tetragonal Li₂ZnSiTe₄ [I4̄2m, #121] | HSE06+D3 | volume per atom: 26.9 A^3/atom
monoclinic La₂AuAs₂O [C2/m, #12] | r²SCAN | ΔE_hull: 0.0 meV atom⁻¹ | crystal binding energy relative to isolated atoms: 5.23 eV/atom | mass density: 7.90 g cm⁻³ | spin-orbit-corrected formation energy per atom: -1.923 eV/atom
LaYCu2O2Se2 [P4mm] | r²SCAN | bulk/shear modulus ratio: 2.65 | longitudinal sound velocity: 4.44 km s⁻¹ | S-wave velocity V_S: 2.22 km s⁻¹ | average sound speed v_avg: 2.50 km s⁻¹ | Debye temperature T_D: 287 K | κ_L,min: 0.74 W m-1 K-1
amorphous Sn40Zn29Al18Ga13 oxide | r2SCAN+rVV10 (remark: a learned potential made the glass) | harmonic c_V at 500 K: 0.536 J/(g K) | harmonic c_V at 600 K: 0.555 J/(g K)
F-43m ZnTe(110) on Fdd2 Sr3P4(100) | r2SCAN+rVV10 | shortest distance across the interface: 2.30 Å
La5Ge2Te [Fmmm] | r2SCAN+SOC | average DOS within approximately ±0.4 eV of the Fermi level: 1.071 states/eV per atom
tetragonal intermetallic SrCdInGa₂ [I4̄m2, #119] | r²SCAN | unscreened Drude plasma energy: 4.78 eV | minimum Drude plasma frequency over polarization directions: 3.65 eV | lowest plasmon frequency: 11.51 eV | solar absorptance of an opaque sample: 41 % | visible light transmission (VLT) through a 10 nm film: 15 % | width of the hyperbolic region: 0.06 eV
orthorhombic ordered W₀.₅Mo₀.₅O₃(010) slab [Amm2, #38] | r²SCAN | surface formation energy: 0.63 J m-2
NbPt5 [Cmmm] | r²SCAN | abs. cross section per particle volume (small sphere in water, 400–700 nm): 8.1 μm²/μm³ | abs. cross section per particle volume (small sphere in water, 700–1350 nm): 3.3 μm²/μm³
cubic Ba₆PuO₈ (barium plutonium oxide) [Fm3̄m, #225] | r2SCAN+U | magnitude of the Pu spin magnetic moment with spin-orbit coupling: 3.41 μ_B | net spin magnetisation including spin-orbit coupling: 3.84 μB per formula unit
orthorhombic Bi₂OS₂ [Ibam, #72] | r2SCAN+rVV10 | V_zz(Bi): -28.0 ×10²¹ V/m² | η_Q(Bi): 0.11 | abs(C_Q) for Bi: 285 MHz | highest pure quadrupole resonance frequency of bismuth: 47.5 MHz | V_zz(O): 1.60 ×10²¹ V/m² | η_Q(O): 0.96
wurtzite mercury(II) selenide [P6₃mc, #186] | r2SCAN+rVV10 | bulk/shear modulus ratio: 4.34 | longitudinal sound velocity: 2.94 km s⁻¹ | S-wave velocity V_S: 1.24 km s⁻¹ | average sound speed v_avg: 1.40 km s⁻¹ | Debye temperature T_D: 135 K | κ_L,min: 0.32 W m-1 K-1 [expt.: HgSe (F-43m): Debye temperature 151 K (from elastic constants, 10 MHz pulse-echo elastic constants)]
orthorhombic intermetallic NiSn₄ [Fmmm, #69] | PBEsol | formation energy per atom: -0.12 eV/atom
orthorhombic CoFeO(PO₄) [Pnma, #62] | r2SCAN+U | calculated band-gap energy: 2.32 eV
rhombohedral intermetallic YPd₂Al [R3̄m, #166] | r²SCAN | V_zz(Al): 3.64 ×10²¹ V/m² | η_Q(Al): 0.00 | abs(C_Q) for Al: 12.9 MHz | highest pure quadrupole resonance frequency of aluminum: 3.87 MHz
triclinic C₁₀H₁₇NO₅S [P1̄, #2] | r2SCAN+rVV10 | ΔE_hull: 204 meV atom⁻¹ | crystal binding energy relative to isolated atoms: 4.44 eV/atom | mass density: 1.52 g cm⁻³
zinc-blende ZnSe, Hᵢ diffusion, q = -1 | RPA+ on HSE06's orbitals (remark: this method missed its lab check) | 3D migration barrier: 1.08 eV
tetragonal bismuth oxysulphide [I4/mmm, #139] | HSE06 | calculated minimum direct energy gap: 2.36 eV | bandgap calculated with spin–orbit coupling (SOC): 1.27 eV | calculated smallest direct gap including spin–orbit coupling (SOC): 2.05 eV
monoclinic IrSn₃S (iridium tin sulfide) [C2/c, #15] | r²SCAN | V_zz(S): 5.68 ×10²¹ V/m² | η_Q(S): 0.91 | abs(C_Q) for S: 9.53 MHz | highest pure quadrupole resonance frequency of sulfur: 5.38 MHz
orthorhombic HfPtGe (hafnium platinum germanide) [Pnma, #62] | r²SCAN | G_VRH: 87.95 GPa | isotropic Young's modulus in the Voigt–Reuss–Hill (VRH) scheme: 229.1 GPa | polycrystalline Poisson's ratio ν (Hill average): 0.302 | longitudinal sound speed in the polycrystalline material: 4.584 km s⁻¹ | aggregate shear-wave velocity V_S: 2.441 km s⁻¹ | Θ_D (elastic): 317.4 K
wolframite-type MgMoO4 [P2/c] | r²SCAN | lowest ω_opt(Γ) (< 0 if imaginary): 110.0 cm⁻¹ | ε_∞ (isotropic average): 4.490 | directionally averaged long-wavelength refractive index: 2.119 [expt.: MgMoO4 (C2/m): refractive index 1.84 (powder, at 589 nm, greatest principal value, grain immersion in white light)]
Ni3In2S2 [R-3m], (10-11) surface, ending in half a plane of NiIn over S | r²SCAN | outward relaxation of surface In atoms relative to the slab center: -0.22 Å | outward relaxation of surface Ni atoms relative to the slab center: -0.41 Å
Cd2Sn2SbP3 [C2], P vacancy, site 2b at 0 0.77 0.5 | r2SCAN+rVV10 with HSE06 band edges (remark: further charges may be stable) | unpaired-electron count n_unp at a net charge of 0: 1 | unpaired-electron count n_unp at a net charge of -1: 0.00
triclinic barium divanadate [P1̄, #2], holes | r2SCAN + SOC (remark: The holes are so heavy that they may hop rather than move in bands, which the calculation assumes) | S (300 K, doping 1e+18 cm⁻³): 727 μV/K | S (300 K, doping 1e+19 cm⁻³): 528 μV/K | S (300 K, doping 1e+20 cm⁻³): 330 μV/K | S (300 K, doping 1e+21 cm⁻³): 130 μV/K
triclinic Am₂(C₂O₄)₃·6H₂O [P1̄, #2] | r2SCAN+rVV10 | ΔE_hull: 29 meV atom⁻¹ | crystal binding energy relative to isolated atoms: 4.90 eV/atom | mass density: 3.75 g cm⁻³ | spin-orbit-corrected formation energy per atom: -1.463 eV/atom
cubic ZrO₂(110) on cubic AlAs(110) | r2SCAN+rVV10 with HSE06 band edges | valence band offset ΔE_v (positive if lower in AlAs): -3.15 eV | conduction band offset ΔE_c (positive if lower in AlAs): -0.13 eV
tetragonal Mg₂Rh₂P (magnesium rhodium phosphide) [P4/mbm, #127] | r²SCAN | V_zz(Mg): 1.93 ×10²¹ V/m² | η_Q(Mg): 0.18 | abs(C_Q) for Mg: 9.28 MHz | highest pure quadrupole resonance frequency of magnesium: 2.77 MHz | V_zz(Rh): 5.62 ×10²¹ V/m² | η_Q(Rh): 0.47
orthorhombic ordered BaSe₀.₂S₀.₈ [Immm, #71], absolute temperature 600 K | r2SCAN+rVV10 | κ_lat: 2.6 W m-1 K-1 | κ_L (isotopically pure): 2.6 W m-1 K-1 | lattice thermal conductivity at a crystallite size of 100 nm: 1.7 W m-1 K-1 | lattice component of thermal diffusivity: 2.1 mm²/s | heat capacity at constant volume (C_v): 1.23 MJ/(m³ K) | heat-capacity-weighted anharmonic phonon linewidth as a percentage of frequency: 5.8
orthorhombic CsTaB₂O₆ [Pmn2₁, #31], electrons | r2SCAN + SOC | S (600 K, doping 1e+18 cm⁻³): -596 μV/K | S (600 K, doping 1e+19 cm⁻³): -400 μV/K | S (600 K, doping 1e+20 cm⁻³): -219 μV/K | S (600 K, doping 1e+21 cm⁻³): -79 μV/K
monoclinic Sr₂Pd₃O₈ (strontium palladium oxide) [C2/m, #12] | r²SCAN | gravimetric heat capacity at constant volume (298 K): 0.397 J/(g K)
Sc2SbTe [R-3m], on the lattice of Sc2SbSe | r²SCAN | nearest-neighbor distance averaged over all atoms: 2.821 Å | average of the 6 shortest interatomic distances from the Te site: 2.872 Å
CoP3 [Im-3] | r²SCAN | Co-projected mean phonon frequency: 298 cm⁻¹ | P-projected mean phonon frequency: 348 cm⁻¹